First-principles data

Within DFT (r2SCAN), Ti5VAu2 (space group P-4m2) is found to have a ΔEf of -0.35 eV per atom.
Within DFT (r2SCAN), In3PtSc4 (space group P4/mmm) is found to have a ΔEf of -0.73 eV per atom.
Al2CuTa (space group P4/mmm) was studied in MS1, where its ΔEf equals -0.27 eV per atom.
Zr25Ge6N8Te4 (space group C2/m) was studied in DFT (r2SCAN), where its ΔEf equals -1.25 eV per atom.
GaTi4Si (space group P4/mcc) was studied in DFT (r2SCAN), where its ΔEf equals -0.54 eV per atom.
Mo3Zr3N4 (space group R32) was studied in optB88-vdW, where its ΔEf equals -1.02 eV per atom.
MgVB4 (space group P6/mmm) was studied in DFT (r2SCAN), where its ΔEf equals -0.48 eV per atom.
Al2Cu15La2 (space group R-3m) was studied in DFT (r2SCAN), where its ΔEf equals -0.14 eV per atom.
Within DFT (r2SCAN), AlKPH (space group P63mc) is found to have a ΔEf of -0.63 eV per atom.
Sn2FeNb6 (space group P-62m) was studied in DFT (r2SCAN), where its ΔEf equals -0.07 eV per atom.
Within DFT (PBE), LiCrGe2O6 (space group P21/c) is found to have a ΔEf of -1.79 eV per atom.
Within DFT (LDA), ZnAgCu2 (space group P4/mmm) is found to have a ΔEf of -0.01 eV per atom.
Zn3Mg2STe4 (space group R3m) was studied in hybrid DFT (HSE06), where its ΔEf equals -0.78 eV per atom.
RuAgBrCl6 (space group P1) was studied in r2SCAN+rVV10, where its ΔEf equals -0.57 eV per atom.
Within r2SCAN+U+rVV10, FeBrCl5 (space group C2) is found to have a ΔEf of -0.47 eV per atom.
Experimentally, FeGa3 (P42/mnm) has a formation enthalpy of -99.2 kJ/mol (powder, 298 K, direct synthesis calorimetry). Within DFT (r2SCAN), FeGa3 (space group P42/mnm) is found to have a ΔEf of -0.10 eV per atom.
In the lab, CsSCN (Pnma) shows a formation enthalpy of -50 kcal/mol (298 K, thiocyanate). CsSCN (cesium thiocyanate) (space group Pnma) was studied in BEEF-vdW, where its ΔEf equals -0.55 eV per atom.
SnAl4Ca5 (space group P4/mmm) was studied in DFT (PBEsol), where its ΔEf equals -0.30 eV per atom.
Within DFT (PBEsol), Pb6Se5Te (space group P-3m1) is found to have a ΔEf of -0.51 eV per atom.
Experiment gives ZnWO4 (sanmartinite, P2/c) a formation enthalpy of -294.6 kcal/mol (298 K). Within rVV10, ZnWO4 (zinc tungstate) (space group I41/a) is found to have a ΔEf of -2.01 eV per atom.
Within DFT (r2SCAN), SnZrScC (space group P63mc) is found to have a ΔEf of -0.85 eV per atom.
Within hybrid DFT (HSE06), Al2In2N3P (space group P3m1) is found to have a ΔEf of -0.42 eV per atom.
Within r2SCAN+rVV10, InLiBr4 (space group P-42c) is found to have a ΔEf of -1.21 eV per atom.
Al3Cu4Ti (space group I4/mmm) was studied in AM05 (remark: doubtful: it includes the strain energy of another functional's geometry), where its ΔEf equals -0.22 eV per atom.